DFT results

At the PBEsol level, LiC2N2Br in C2/m (remark: without LO-TO splitting) shows a highest phonon wavenumber at q = 0 (without LO–TO splitting) of 2146 cm⁻¹.
At the r2SCAN level, the (0 1 0) face of Sr5Mo2N7 in P-1 (Sr-terminated, with N and N beneath, from the bulk band edges) shows a surface IP of 1.81 eV.
According to PBEsol, Pb2HgSnS4 in Pmm2 has an atomic volume of 23.8 A^3/atom.
According to HSE06, Ba2CeNpS6 in P21/c has a calculated min. direct gap of 2.11 eV.
At the a model fitted to full electron-phonon transport (PBEsol, on bands fitted to HSE06's, with spin-orbit coupling) level, Ba3Ag2S4 in C2/m (remark: not converged) shows an optimised power factor S²σ for hole doping (directional mean, model calibrated on full matrix elements) of 2.0 μW/(cm K²).
According to PBEsol+U, ZnIn2Te2Se2 in C2 has a directional harmonic mean hole mass ⟨1/m_h*⟩⁻¹ of 0.193 mₑ.
According to r2SCAN, Th2NBiO in I-4m2 has a calculated bandgap of 0.70 eV.
According to r2SCAN+rVV10, Ba2SiAsP in Pmmn has a partial DOS of Ba 5d states at E_F per eV and Ba atom of 0.19, a partial DOS of Si 3p states at E_F per eV and Si atom of 0.27, a partial DOS of As 4s states at E_F per eV and As atom of 0.002, a partial DOS of As 4p states at E_F per eV and As atom of 0.13 and a partial DOS of P 3p states at E_F per eV and P atom of 0.19.
According to r2SCAN, copper iron tin selenide in I-42m has a B_0 of 64 GPa.
According to r2SCAN, TaMnPt6 in P4/mmm has a volume dependence of the magnetic moment, ∂ln m/∂ln V of 0.19 and a bulk modulus (K) of 249 GPa.
At the r2SCAN+U level, Ca2NbVO6 in P-1 shows a net magnetization of 0.00 μ_B/atom.
At the HSE06 level, AgHg2GaSe4 in I-42m shows a calculated min. direct gap of 0.60 eV, a calculated band gap in the presence of spin-orbit coupling of 0.51 eV and a calculated SOC-corrected minimum direct gap of 0.51 eV.
According to PBEsol, Fe2CoNi2Ir7 in Cmm2 has an atomic volume of 12.7 A^3/atom.
According to r2SCAN, TaPd6Au in P4/mmm has an ε_2^inter(3 eV) of 18 and an ε_2^inter(5 eV) of 6.4.
According to r2SCAN+rVV10, rhombohedral Ba2PCl (10-14) deposited on cubic InP (110) has a work of separation of 0.751 J m-2, a shortest interatomic distance across the interface of 2.46 Å and an interface dipole of -1.73 eV.
At the HSE06 level, Pt3Ag in Cmmm shows a ΔE_f of -0.04 eV per atom.
At the r2SCAN level, NbPd6Au5 in Cmmm shows an optical dielectric constant (real part, 633 nm) of -11 and an absorptive part ε_2 of the complex permittivity for 633 nm light of 35.
At the TM level, Ca2LaP2 in R-3m shows a DOS within ~0.2 eV of E_F of 0.331 states/eV per atom.
At the r2SCAN level, Np4PuS10 in I4/m shows a net magnetization of 1.07 μ_B/atom.
According to r2SCAN, Li3AlMo2O6(AsO4)2 in P-1 (at 300 K) has a median mean free path Λ of thermal energy carriers of 6.6 nm, a median group velocity of heat-carrying phonons of 3.0 km/s and a median phonon lifetime (heat-carrying modes) of 2.3 ps.
According to r2SCAN+U, 6H-Ba3CoSb2O9 has a modulus of rigidity (G) of 46 GPa and an E of 123 GPa.
According to r2SCAN, NaCa2ScO4 in I4/mmm has a net magnetization of 0.00 μ_B/atom.
According to r2SCAN, TiV2Cr in Immm has a ΔE_f of 0.05 eV per atom.
At the r2SCAN level, brookite titanium(IV) oxide shows a 1D u_rms(Ti) at 298 K of 0.068 Å and a 1D u_rms(O) at 298 K of 0.073 Å.
According to PET-OMAD-S (machine-learned potential), otavite (cadmium(II) carbonate) has a Voigt–Reuss–Hill shear modulus of 35.86 GPa, an aggregate Young's modulus Y (VRH) of 96.13 GPa, an elastic constant C11 of 187.2 GPa, an elastic constant C12 of 97.38 GPa, an elastic constant C13 of 75.77 GPa and an elastic constant C33 of 98.86 GPa.
At the r2SCAN level, Sr2BiIrO6 in P21/c shows an atomic volume of 14.3 A^3/atom.
At the r2SCAN level, Ni2FeAl in Fm-3m shows a modulus of rigidity (G) of 43 GPa.
At the r2SCAN+rVV10 level, CuPd (110)/wurtzite-type BeO (11−20) shows an interface distance d_int of 2.21 Å.
At the r2SCAN level, the (10-10) face of Mg3Y3PtSi2 in P-62m (18.6 Å film) shows a DOS within ~0.2 eV of E_F of 0.374 states/eV per atom.
According to rSCAN, ZnBiP in P3m1 has a DOS within ~0.2 eV of E_F of 0.366 states/eV per atom and a mean carrier speed at the Fermi energy of 8.251 10⁵ m/s.
According to r2SCAN+U, the (0 1 0) face of Ca3Ti5O12 in R-3c has a ΔE_ads(CO) at a metal/metalloid cation site of -1.58 eV.
At the HSE06 level, rock-salt strontium monosulfide in Fm-3m shows a calculated bandgap of 3.44 eV. Measurements on it find a band gap of 4.32 eV (an indirect gap, at an unstated temperature).